Calculated properties

DFT (r2SCAN) gives Lu$_{3}$AlO$_{6}$ in R-3, #148 (T/K = 300) a median free path (heat carriers) of 130 nm, a median speed (heat carriers) of 2.9 km/s and a median lifetime (heat carriers) of 36 ps.
DFT-PBEsol gives KVSe$_{2}$ in P6$_{3}$/mmc, #194 a volume of 21 Å³/atom.
As measured, CrSi2 (P6222) has a shear modulus of 153.3 GPa (single crystal) and a Young's modulus of 354.6 GPa (single crystal). DFT (r2SCAN) gives CrSi2 in I4/mmm a shear modulus of 191 GPa and a Young's modulus of 442 GPa.
DFT-PBEsol predicts that Ru6CoSi7 in P4/mmm has an energy of formation of -0.7 eV/atom.
DFT (r2SCAN) predicts that V$_{5}$B$_{2}$As in I4/mcm, #140 has an absorption of a small sphere in water (400 to 700 nm) of 13 μm²/μm³ and an absorption of a small sphere in water (700 to 1350 nm) of 4.5 μm²/μm³.
DFT (r2SCAN) predicts that K3NS2O6·H2O in P-1 has a mean electron mass of 0.55 m_e.
DFT (r2SCAN) predicts that Tm4Mn4Sn7 in I4/mmm has a nearest neighbours (Mn–Sn) of 2.78 Å, a nearest neighbours (Sn–Sn) of 2.88 Å and a nearest neighbours (Tm–Sn) of 2.99 Å.
r²SCAN+rVV10 with HSE06 band edges gives Bi vacancy in α-Bi2O2(SeO3) in Aem2 (site 4c at 0.38 0.25 0.47) (remark: further charges may be stable) a zero phonon line (electron capture at charge 0) of 2.78 eV, a relaxation energy (electron capture at charge 0) of 1.66 eV, a mean phonon energy (electron capture at charge 0) of 60 meV, a lower bound on the Huang Rhys factor (electron capture at charge 0) of 27.7, a classical barrier to nonradiative capture (electron capture at charge 0) of 0.19 eV and an emission peak if radiative (electron capture at charge 0) of 1.12 eV.
DFT (r2SCAN) gives Ba$_{2}$Zn$_{2}$AsSbF$_{2}$ in P4mm, #99 (uniaxial strain ∥ [100]: -0.5%) an energy relative to the unstrained cell of 0.155 meV/atom and a uniaxial stress, positive in tension of -0.441 GPa.
DFT (r2SCAN) gives KCu$_{7}$S$_{4}$ in P1, #1 an energy of formation of -0.4 eV/atom.
In experiments on PtGe2 (Pnnm), the volume is 17.39 Å³/atom (diffraction). optB86b-vdW gives PtGe$_{2}$ in Cmce, #64 a volume of 18 Å³/atom.
Measurements on CaIr2B2 (Fddd) find a volume of 14.59 Å³/atom (diffraction). r²SCAN+rVV10 predicts that CaIr$_{2}$B$_{2}$ in Fddd, #70 has a volume of 15 Å³/atom.
DFT (r2SCAN) gives the interface between Tl$_{3}$Zr and amorphous Al$_{2}$O$_{3}$ (remark: a learned potential made the glass; this method failed a lab check: effective work function on HfO₂) an effective work function of 3.75 eV.
DFT (r2SCAN) gives GdRh$_{3}$B$_{2}$(0001) in P6/mmm, #191 (terminated by half a plane of Rh over GdB$_{2}$) an outer atoms move out from slab middle (Rh) of -0.34 Å.
DFT (r2SCAN) predicts that ordered HfAs$_{0.75}$P$_{0.25}$ in P-3m1, #164 has an electrons per atom (filled shells, Hf 5d) of 3.1, a band centre from the Fermi level (filled shells, Hf 5d) of -3.56 eV, an electrons per atom (filled shells, As 4s) of 1.5, a band centre from the Fermi level (filled shells, As 4s) of -12.01 eV, an electrons per atom (filled shells, As 4p) of 3.8 and a band centre from the Fermi level (filled shells, As 4p) of -4.05 eV.
HSE06 + SOC gives electrons in irarsite (IrAsS) in P2$_{1}$3, #198 a Seebeck coefficient at 300 K (doping 1e+18 per cm³) of -433 μV/K, a Seebeck coefficient at 300 K (doping 1e+19 per cm³) of -240 μV/K, a Seebeck coefficient at 300 K (doping 1e+20 per cm³) of -94 μV/K and a Seebeck coefficient at 300 K (doping 1e+21 per cm³) of -71 μV/K.
DFT (r2SCAN) predicts that Pd$_{2}$Pt$_{5}$Cu in I4/mmm, #139 has an interband ε2 (0.5 eV) of 205, an interband ε2 (0.75 eV) of 104, an interband ε2 (1 eV) of 52, an interband ε2 (1.25 eV) of 36, an interband ε2 (1.5 eV) of 30 and an interband ε2 (2 eV) of 21.
r²SCAN+rVV10 gives Rb$_{2}$NaTlBr$_{4}$ in P2/m, #10 a field gradient Vzz (Na) of 0.191 ×10²¹ V/m², a field gradient's asymmetry (Na) of 0.10, a quadrupole coupling size (Na) of 0.481 MHz, a highest NQR line (Na) of 0.241 MHz, a field gradient Vzz (Tl) of -3.35 ×10²¹ V/m² and a field gradient's asymmetry (Tl) of 0.98.
DFT (r2SCAN) predicts that NaPtRhO$_{4}$ in Imma, #74 has an electrons per atom (filled shells, Pt 5d) of 7.7, a band centre from the valence band top (filled shells, Pt 5d) of -4.11 eV, an electrons per atom (filled shells, Rh 4d) of 7.3, a band centre from the valence band top (filled shells, Rh 4d) of -2.06 eV, an electrons per atom (filled shells, O 2p) of 4.9 and a band centre from the valence band top (filled shells, O 2p) of -4.41 eV.
rev-vdW-DF2 predicts that AuPd$_{2}$Al$_{4}$ in Cmmm, #65 has a volume of 16 Å³/atom.
hybrid DFT (HSE06) predicts that a V$_\text{Sn}$ center in K$_{3}$Na$_{2}$SnP$_{3}$ in Cmce, #64 (remark: further charges may be stable) has a transition level above valence band (+2/+1) of 0.71 eV, a transition level below conduction band (+2/+1) of 1.12 eV, a transition level above valence band (+1/0) of 0.85 eV and a transition level below conduction band (+1/0) of 0.97 eV.
DFT (r2SCAN) predicts that ThPd$_{5}$Au$_{2}$ in I4/mmm, #139 has a density of 13.89 g/cm³, an energy above competing phases of -3 meV/atom, a cohesive energy of 4.74 eV/atom and a states at Fermi level of 0.21 per eV per atom.
Boltzmann equation in PET-MAD, on a structure that the potential relaxed and DFT didn't predicts that Cu3Cd3GaSe6 in P213 (temperature: 300) has a mean width of the phonons, as a share of their frequency, at 300 K by the Boltzmann equation in a learned potential of 10.17 %.
DFT (r2SCAN) gives hexagonal close-packed Ru a rms displacement along one axis at 0 K (Ru) of 0.030 Å.